Calculated properties

r²SCAN+rVV10 run on tetragonal HgS [P4_2/mnm] finished: D(EF) = 0.002 per eV per atom
r2SCAN meta-GGA run on tetragonal Pd9ZnSb2 [P4/mmm] finished: ρλ along the worst axis = 43.5 ×10⁻¹⁶ Ω m²
DFT-LDA run on trigonal AlSiCN [P3m1] finished: atomic volume = 10 Å^3/atom
r²SCAN-L run on orthorhombic Cu2ZnSiS4 finished: unit cell dimension a = 7.318 angstrom, unit-cell parameter b = 6.427 angstrom, lattice parameter c = 6.134 angstrom [experiment: a = 7.437, b = 6.4, c = 6.139 Å (single crystal, 296 K, single-crystal X-ray diffraction, on the paper's own axes)]